Computed values

At the r2SCAN meta-GGA level, tetragonal Mn5CoZn4 [P4/mmm] shows a volume of 13.8 Å³/atom. According to r2SCAN meta-GGA, rhombohedral IrRh [R-3m] has a volume of 14.0 Å³/atom. At the r2SCAN meta-GGA level, orthorhombic YRh3Si2 [Imma] shows a volume of 15.7 Å³/atom. According to HSE06 hybrid DFT, scheelite-type NaNdW2O8 [I-4] has a volume of 13.6 Å³/atom. According to PET-OMAD-S (machine-learned potential), Sr2AgGa3 [Pmm2] has a volume of 25.4 Å³/atom. According to TM, tetragonal NaK2F3 [I4/mmm] has a volume of 16.7 Å³/atom. According to r2SCAN meta-GGA, monoclinic ordered In0.5Ga0.25Al0.25P [Cm] (biaxially strained by -1.2% in the (100) plane) has a volume of 22.6 Å³/atom. At the GGA-PBEsol level, Ag8SiS6 [Pna21] (remark: it relaxed far from the starting structure) shows a volume of 18.9 Å³/atom. In the lab, it shows a volume of 19.59 Å³/atom (diffraction).